[HSE06, on the structure from r²SCAN+U] tenorite (cupric oxide): high-frequency dielectric constant (HSE06) = 5.21; vs experiment: electronic permittivity 6.45 (polycrystal, ellipsometry)
[HSE06, on the structure from r²SCANh] LaMoO4 (P2_1/c, #14): high-frequency dielectric constant (HSE06) = 5.36